DFT results

CuGa5Mg4 (space group I4) / r2SCAN / G: 20.3 GPa / Young modulus: 54.0 GPa / Poisson's ratio (μ): 0.33 / calculated density: 4.42 g cm⁻³ / bulk modulus B: 54.0 GPa / AU: 1.1
Cl3CuMn (space group Pnma) / r²SCAN+U+rVV10 / G: 11 GPa / Young modulus: 31 GPa
L12 GeNi3 / r2SCAN / G: 99 GPa / Young modulus: 257 GPa
As5Mn2Pr4 (space group P-3m1) / r2SCAN / G: 47.7 GPa / Young modulus: 118 GPa / Poisson's ratio (μ): 0.23 / calculated density: 6.24 g cm⁻³ / bulk modulus B: 73.0 GPa / AU: 0.53
AgIn2La2 (space group C2/m) / r2SCAN / G: 23.6 GPa / Young modulus: 61.9 GPa / Poisson's ratio (μ): 0.31 / calculated density: 7.02 g cm⁻³ / bulk modulus B: 53.4 GPa / AU: 0.25
V12MoGe3 (space group Pmmm) / r2SCAN / G: 83.8 GPa / Young modulus: 220 GPa / Poisson's ratio (μ): 0.32 / calculated density: 7.15 g cm⁻³ / bulk modulus B: 199 GPa / AU: 0.04
Au4Y2Zn5 (space group Fmmm) / r2SCAN / G: 43.9 GPa / Young modulus: 116 GPa / Poisson's ratio (μ): 0.32 / calculated density: 10.4 g cm⁻³ / bulk modulus B: 107 GPa / AU: 0.28
Au3Yb5 (space group I4/mcm) / r2SCAN / G: 18.5 GPa / Young modulus: 49.7 GPa / Poisson's ratio (μ): 0.34 / calculated density: 11.7 g cm⁻³ / bulk modulus B: 51.0 GPa / AU: 0.59
Sr2Ga7Ge (space group P-4m2) / r2SCAN / G: 26.6 GPa / Young modulus: 69.3 GPa / Poisson's ratio (μ): 0.30 / calculated density: 5.76 g cm⁻³ / bulk modulus B: 58.2 GPa / AU: 2.7
nickelous sulfate (space group Cmcm) / r2SCAN / G: 59 GPa / Young modulus: 148 GPa
Cu3Hf3Ni2 (space group P-62m) / r2SCAN / G: 53.6 GPa / Young modulus: 143 GPa / Poisson's ratio (μ): 0.34 / calculated density: 11.4 g cm⁻³ / bulk modulus B: 147 GPa / AU: 0.13
AlFeGa2 (space group P-421m) / r2SCAN / G: 78 GPa / Young modulus: 193 GPa
ordered Cd0.25Zn0.75Se (space group P-4m2) / r²SCAN+rVV10 / G: 24.3 GPa / Young modulus: 64.8 GPa / Poisson's ratio (μ): 0.33 / calculated density: 5.44 g cm⁻³ / bulk modulus B: 64.1 GPa / AU: 0.82
Y5InSi2 (space group I4/mcm) / r2SCAN / G: 41.8 GPa / Young modulus: 102 GPa / Poisson's ratio (μ): 0.22 / calculated density: 4.87 g cm⁻³ / bulk modulus B: 60.4 GPa / AU: 0.42
Ge6Mn6Sc (space group P6/mmm) / r2SCAN / G: 101 GPa / Young modulus: 243 GPa / Poisson's ratio (μ): 0.21 / calculated density: 7.32 g cm⁻³ / bulk modulus B: 139 GPa / AU: 0.09
OSi2Sr6 (space group P21/c) / r2SCAN / G: 20.0 GPa / Young modulus: 48.7 GPa / Poisson's ratio (μ): 0.22 / calculated density: 3.50 g cm⁻³ / bulk modulus B: 28.1 GPa / AU: 0.51
La2N2Te (space group C2/c) / r2SCAN / G: 43.0 GPa / Young modulus: 108 GPa / Poisson's ratio (μ): 0.25 / calculated density: 6.53 g cm⁻³ / bulk modulus B: 70.3 GPa / AU: 0.53
Ho2RhSi3 (space group P63/mmc) / r2SCAN / G: 78.4 GPa / Young modulus: 192 GPa / Poisson's ratio (μ): 0.22 / calculated density: 7.67 g cm⁻³ / bulk modulus B: 110 GPa / AU: 0.30
LiRh4InGa4 (space group P4/m) / r²SCAN+rVV10 / G: 52 GPa / Young modulus: 141 GPa
titanium(II) oxide (space group P1) / r²SCAN+U / G: 117 GPa / Young modulus: 281 GPa / Poisson's ratio (μ): 0.20 / calculated density: 4.97 g cm⁻³ / bulk modulus B: 155 GPa / AU: 0.08 [measured: TiO (cubic NaCl type, Fm-3m): density = 4.88 g/cm³]
In2GeS4 (space group C2/m) / r2SCAN / G: 28.1 GPa / Young modulus: 72.6 GPa / Poisson's ratio (μ): 0.29 / calculated density: 4.57 g cm⁻³ / bulk modulus B: 57.1 GPa / AU: 0.81
Ca6Co3FeO12 (space group C2) / r²SCAN+U / G: 77.6 GPa / Young modulus: 197 GPa / Poisson's ratio (μ): 0.27 / calculated density: 4.48 g cm⁻³ / bulk modulus B: 144 GPa / AU: 0.32
Ag5Zn4Al (space group P4/mmm) / r2SCAN / G: 25.5 GPa / Young modulus: 71.0 GPa / Poisson's ratio (μ): 0.39 / calculated density: 8.81 g cm⁻³ / bulk modulus B: 109 GPa / AU: 19
NiAuBi3 (space group P21/m) / r2SCAN / G: 16 GPa / Young modulus: 43 GPa
C4H14Cl2N2S2Te (space group P-1) / r²SCAN+rVV10 / G: 5.7 GPa / Young modulus: 14.8 GPa / Poisson's ratio (μ): 0.30 / calculated density: 1.97 g cm⁻³ / bulk modulus B: 11.5 GPa / AU: 0.62
Bi2MoSc6 (space group P-62m) / r2SCAN / G: 43.7 GPa / Young modulus: 109 GPa / Poisson's ratio (μ): 0.24 / calculated density: 6.10 g cm⁻³ / bulk modulus B: 69.8 GPa / AU: 0.17
Y4CoTe (space group Pnma) / r2SCAN / G: 29.5 GPa / Young modulus: 75.1 GPa / Poisson's ratio (μ): 0.27 / calculated density: 5.71 g cm⁻³ / bulk modulus B: 54.3 GPa / AU: 0.53
LuFe4Ge2 (space group Pnnm) / r2SCAN / G: 65.6 GPa / Young modulus: 168 GPa / Poisson's ratio (μ): 0.28 / calculated density: 8.82 g cm⁻³ / bulk modulus B: 124 GPa / AU: 0.72 [measured: LuFe4Ge2 (ZrFe4Si2-type, P42/mnm): bulk modulus = 160 GPa (high-pressure powder x-ray diffraction)]
AlSeZr2 (space group Cmcm) / r2SCAN / G: 54.2 GPa / Young modulus: 139 GPa / Poisson's ratio (μ): 0.28 / calculated density: 5.97 g cm⁻³ / bulk modulus B: 104 GPa / AU: 1.3
Au6Ge3Sr2 (space group P-62m) / r2SCAN / G: 16.2 GPa / Young modulus: 45.2 GPa / Poisson's ratio (μ): 0.40 / calculated density: 10.9 g cm⁻³ / bulk modulus B: 73.1 GPa
Co2Ge3Sc3 (space group Cmcm) / PBEsol / G: 59 GPa / Young modulus: 153 GPa
AgAsNa2 (space group Cmcm) / r2SCAN / G: 18.6 GPa / Young modulus: 46.9 GPa / Poisson's ratio (μ): 0.26 / calculated density: 4.18 g cm⁻³ / bulk modulus B: 31.8 GPa / AU: 1.3